Compound & Symmetry & Case & Theory & Remark & Result & experiment \\
\hline
inverse spinel magnesium orthostannate & Imma, #74 & Al replacing Sn (Al$_{Sn}$) & HSE06 & - & transition level above valence band (0/-1) 1.28 eV; transition level below conduction band (0/-1) 3.20 eV & - \\
tetragonal dihafnium nitride & P4$_{2}$/mnm, #136 & (111) surface & r²SCAN & - & work function 4.06 eV & - \\
monoclinic IGZO & P2/m, #10 & Zn vacancy neighboring Si replacing Ga (V$_{Zn}$–Si$_{Ga}$), atomically ordered alloy & PBE0 & - & metastable transition level above valence band (+1/0) 1.30 eV; metastable transition level above valence band (0/-1) 1.29 eV & - \\
tetragonal ordered AuBr$_{0.5}$I$_{0.5}$ & P$\bar{4}$2$_{1}$m, #113 & uniaxial [110] strain of -1% & r²SCAN+D3(BJ) & - & lowest optical phonon at the zone centre (negative if imaginary) 18.94 cm⁻¹ & - \\
orthorhombic Ba$_{3}$Fe$_{2}$TiO$_{8}$ & Ama2, #40 & - & r²SCAN+U & - & theoretical non-polar reference's band gap 2.35 eV & - \\
monoclinic InSb$_{5}$Te$_{9}$ & Cm, #8 & sheet, 2 ML & rVV10 & - & cleavage energy 0.45 J/m² & - \\
Zr2CoP2 & P63/mmc & - & r²SCAN & - & states at the Fermi level per eV per atom of its element (Zr 4d) 0.31; states at the Fermi level per eV per atom of its element (Co 3d) 0.44; states at the Fermi level per eV per atom of its element (P 3p) 0.054 & - \\
monoclinic Ca$_{2}$GeS$_{4}$ & P2$_{1}$, #4 & - & r²SCAN & - & energy of formation -1.55 eV per atom & - \\
triclinic K$_{2}$GeSe$_{3}$ & P$\bar{1}$, #2 & Br replacing Se (Br$_{Se}$), atomic position 2i: 0.37, 0.81, 0.92 & r²SCAN+rVV10 with HSE06 band edges & - & emission width at 300 K (hole capture at charge 0) 0.51 eV & - \\
monoclinic CuAsO$_{4}$ & C2/m, #12 & Cl replacing O (Cl$_{O}$), atomic position 4i: 0.15, 0, 0.59 & r²SCAN+rVV10 with HSE06 band edges & further charges may be stable & unpaired electrons (charge +1) 0.00; unpaired electrons (charge 0) 1 & - \\
monoclinic C$_{2}$H$_{3}$BF$_{4}$LiN & P2$_{1}$/c, #14 & - & r²SCAN+rVV10 & - & electrons per atom (filled shells, H 1s) 0.7; band centre from the valence band top (filled shells, H 1s) -4.31 eV; electrons per atom (filled shells, F 2p) 5.6; band centre from the valence band top (filled shells, F 2p) -2.76 eV & - \\
trigonal MgPaPuO$_{6}$ & P$\bar{3}$1c, #163 & - & r²SCAN+U & - & other spins edge below the valence band top 0.09 eV; other spins edge above the conduction band bottom 0.43 eV & - \\
hexagonal CaPd$_{2}$Ga$_{3}$ & P6/mmm, #191 & - & BLYP & - & energy of formation -0.58 eV per atom & - \\
orthorhombic MgScGaO$_{4}$ & Imma, #74 & Sc vacancy (V$_{Sc}$) & r²SCAN with HSE06 band edges & - & transition level above valence band (-2/-3) 2.88 eV; transition level below conduction band (-2/-3) 1.90 eV & - \\
monoclinic BiZnO$_{2}$Cl & P2$_{1}$/m, #11 & - & r²SCAN+rVV10 & - & electron mass within layers 0.84 m_e; electron density of states mass 1.7 m_e; effective density of conduction states at 300 K 5.3e+19 per cm³; distance to the next conduction band 0.43 eV; hole mass 1.7 m_e; hole mass within layers 1.3 m_e & - \\
monoclinic In$_{6}$Sn$_{5}$ & C2/m, #12 & - & r²SCAN & - & colour CIELAB (L*) 93; colour CIELAB (a*) 0.00; colour CIELAB (b*) 0.00; colour CIELAB (C*) 0.00 & - \\
KCu4MgV3O13 & P21/m & - & r²SCAN+U & - & volume 12.0 Å³ per atom & volume 12.12 Å³/atom (diffraction) \\
monoclinic ordered Zr$_{0.5}$Ti$_{0.5}$O$_{2}$ & P2$_{1}$/c, #14 & - & r²SCAN & - & shear modulus 108 GPa; Young's modulus 278 GPa; Poisson ratio 0.29; density 4.85 g/cm³; hydrostatic bulk modulus 213 GPa; universal anisotropy index 1.6 & Zr0.5Ti0.5O2 (alloy, Pbcn): Young's modulus 161 GPa (impulse excitation on ceramics of several porosities); Zr0.5Ti0.5O2 (columbite-type (alpha-PbO2), disordered cations, Pbcn): bulk modulus 144 GPa (ceramic, 300 K, high-pressure x-ray diffraction); Zr0.5Ti0.5O2 (orthorhombic, Pbcn): density 5.15 g/cm³ (theoretical density from unit cell) \\
1T-HfTe2 & P-3m1 & +0.75% shear strain between [1-100] and [11-20] & rev-vdW-DF2 & - & density of states within about 0.2 eV of the Fermi level 0.292 states/eV per atom; mean Fermi velocity 4.586 10⁵ m/s; energy relative to the unstrained cell 0.154 meV/atom; shear stress 0.227 GPa & - \\
trigonal La$_{3}$Y$_{2}$LuO$_{9}$ & P3m1, #156 & - & HSE06 & - & theoretical smallest direct gap 5.189 eV & - \\
Ta2MoZn & P4/mmm & - & HSE06 & without LO-TO splitting & top optical phonon 242 cm⁻¹ & - \\
rock-salt ZrC & Fm-3m & at 600 K & r²SCAN & metallic, and in good metals electrons carry most of the heat; by r2SCAN, their part is 40 W/(m K) at 300 K; the lattice part leaves out scattering by electrons, so may be too high & lattice thermal conductivity 29 W/(m K); isotopically pure lattice thermal conductivity 33 W/(m K); lattice thermal conductivity in 100 nm grains 21 W/(m K); lattice thermal diffusivity 9.9 mm²/s; isochoric heat capacity 2.93 MJ/(m³ K); heat capacity weighted anharmonic linewidth percent of frequency 1.2 & - \\
Zr$_{5}$Al$_{3}$C(0001) grown on hafnium(0001) & - & - & r²SCAN+rVV10 & - & shortest distance across 2.22 Å & - \\
monoclinic K(NH$_{3}$)$_{2}$Br & C2/c, #15 & - & r²SCAN+rVV10 & - & nearest neighbours (N–H) 1.02 Å; nearest neighbours (H–Br) 2.61 Å; nearest neighbours (K–N) 2.88 Å & - \\